DFT results

Compound; Space group; Case; Functional; Calculated smallest valence-to-conduction band gap at the same k-point [eV]; experimental value
CsNaLiTaS4; I-4; at 1 GPa; DFT-HSE06; 3.600; -
lithium niobate-type MgTiO3; -; +1% biaxial strain in the (10-10) plane; r2SCAN+D3(BJ); 4.044; unstrained MgTiO3 (geikielite, R-3): band gap 3.7 eV
Al2CO; R-3m; at 6 GPa; DFT-PBEsol; 0.709; -
C2N2Te3; Pnma; -; HSE06+D3(BJ); 2.345; -
wurtzite ZnTe; P6_3mc; -1.5% uniaxial strain along [11-20]; DFT-r2SCAN; 1.787; ZnTe (P63mc): band gap 2.3 eV (nanostructure, micro-photoluminescence of single nanowires at room temperature)
In2Al5Sb4As3; R3m; at 3 GPa; AM05; 0.489; -
rock-salt CdS; Fm-3m; +3% uniaxial strain along [001]; TASK; 3.143; unstrained CdS (hexagonal, P63mc): band gap 2.42 eV
Cs4Cu2PSb; Amm2; -; evGW@r2SCAN; 2.249; -
Y2ScInN4; P4/mmm; -1% biaxial strain in the (001) plane; r2SCAN+rVV10; 0.327; -
Mg2Cd3Te5; I-4m2; +0.8% uniaxial strain along [100]; DFT-HSE06; 2.114; Cd0.6Mg0.4Te (alloy, F-43m): band gap 2.35 eV (film, 5 K)
In2Al5Sb6As; R3m; -4.5% biaxial strain in the (0001) plane; DFT-r2SCAN; 0.286; -
SrS2; I4/mcm; at 3 GPa; MN15-L; 2.394; -
Li2CdBr4; P-42m; -; DFT-HSE06; 4.468; -
Ge4Sn2STe5; P3m1; -; DFT-HSE06; 0.589; -
Be2Cd2ZnHgS6; Cm; +2.25% shear strain between [100] and [010]; BEEF-vdW; 1.329; -
Mg3Sn3Se2Te4; C2/m; +1% uniaxial strain along [001]; DFT-r2SCAN; 0.704; -